Heat capacity at 300 K: calculated and measured

1T-ZrTe2
- experiment: 74.1 J/(mol K) (heat capacity, 298.15 K, low-temperature calorimetry)
- calculated, r2SCAN+rVV10: 74.1 J/(K mol ZrTe2)

hexagonal LaCl3
- experiment: 24.76 cal/(mol K) (heat capacity, 298 K)
- experiment: 23.48 cal/(mol K) (heat capacity, 300.11 K, adiabatic calorimetry)
- experiment: 98.13 J/(mol K) (heat capacity, 298 K)
- calculated, PBEsol: 96.48 J/(K mol LaCl3)

hcp Re
- experiment: 25.7 J/(mol K) (heat capacity, hexagonal, 298 K)
- experiment: 26.1 J/(mol K) (heat capacity, 300 K)
- calculated, PBEsol: 24.83 J/(K mol Re)
- calculated, r²SCAN: 24.89 J/(K mol Re)
- calculated, PET-OMAD-S (machine-learned potential): 24.47 J/(K mol Re)

ilmenite MgTiO3
- experiment: 91.88 J/(mol K) (heat capacity, 298 K)
- calculated, a learned potential, quasi-harmonic to first order, at constant pressure, without any electrons' part, on a structure that the potential relaxed and DFT didn't: 91.5 J/(K mol MgTiO3)
- calculated, r2SCAN, quasi-harmonic to first order, at constant pressure, with the electrons' part, if any: 92.5 J/(K mol MgTiO3)
- calculated, PBEsol: 92.9 J/(K mol MgTiO3)
- calculated, PET-OMAD-S (machine-learned potential): 93.7 J/(K mol MgTiO3)
- calculated, r²SCAN: 91.45 J/(K mol MgTiO3)

scheelite-type CaMoO4
- experiment: 114.3 J/(mol K) (heat capacity, single crystal, 298 K)
- experiment: 115 J/(mol K) (heat capacity, 298.15 K, low-temperature calorimetry)
- experiment: 117.04 J/(mol K) (heat capacity, 298 K)
- experiment: 117.2 J/(mol K) (heat capacity, 298 K)
- calculated, r²SCAN: 113.8 J/(K mol CaMoO4)
- calculated, PBEsol: 115.1 J/(K mol CaMoO4)
- calculated, PET-OMAD-S (machine-learned potential): 116.3 J/(K mol CaMoO4)

NiAs-type NiTe
- experiment: 12.5 cal/(mol K) (heat capacity, 298 K)
- experiment: 12.22 cal/(mol K) (heat capacity, 300 K)
- experiment: 12.41 cal/(mol K) (heat capacity, 300 K)
- calculated, PBEsol: 50.36 J/(K mol NiTe)
- calculated, PET-OMAD-S (machine-learned potential): 49.76 J/(K mol NiTe)

chalcopyrite CdSnAs2
- experiment: 97.6 J/(mol K) (heat capacity)
- calculated, r²SCAN: 95.48 J/(K mol CdSnAs2)
- calculated, PET-OMAD-S (machine-learned potential): 95.6 J/(K mol CdSnAs2)
- calculated, PBEsol: 95.48 J/(K mol CdSnAs2)
- calculated, r2SCAN+rVV10: 95.6 J/(K mol CdSnAs2)

tialite (Al2TiO5)
- experiment: 136.4 J/(mol K) (heat capacity, 298 K)
- experiment: 130 J/(mol K) (heat capacity, ceramic, 298 K)
- calculated, r²SCAN: 136.8 J/(K mol Al2TiO5)
- calculated, r2SCAN, quasi-harmonic to first order, at constant pressure, with the electrons' part, if any: 136.8 J/(K mol Al2TiO5)

TaN (P-62m)
- experiment: 41 J/(mol K) (heat capacity, ε, hexagonal)
- calculated, a learned potential, quasi-harmonic to first order, at constant pressure, on a structure that the potential relaxed and DFT didn't: 36 J/(K mol TaN)

face-centered cubic Pb
- experiment: 26.4 J/(mol K) (heat capacity, 298.15 K, evaluated compilation)
- experiment: 26.5 J/(mol K) (heat capacity, 293 K, approximate)
- experiment: 26.9 J/(mol K) (heat capacity, at STP)
- experiment: 26.44 J/(mol K) (heat capacity, cubic, 298 K)
- calculated, PET-OMAD-S (machine-learned potential): 26.73 J/(K mol Pb)
- calculated, PBEsol: 26.41 J/(K mol Pb)
- calculated, LDA: 26.36 J/(K mol Pb)
- calculated, PBE: 26.66 J/(K mol Pb)
- calculated, r²SCAN: 27.3 J/(K mol Pb)

γ-CuBr (F-43m)
- experiment: 54.6 J/(mol K) (heat capacity, 300 K)
- experiment: 54.72 J/(mol K) (heat capacity, 298 K)
- calculated, PBEsol: 48.74 J/(K mol CuBr)

rhombohedral Ca3SiO5 (R3m)
- experiment: 41.01 cal/(mol K) (heat capacity, hatrurite, 298 K)
- calculated, r2SCAN, quasi-harmonic to first order, at constant pressure, with the electrons' part, if any: 171 J/(K mol Ca3SiO5)
- calculated, r²SCAN: 171 J/(K mol Ca3SiO5)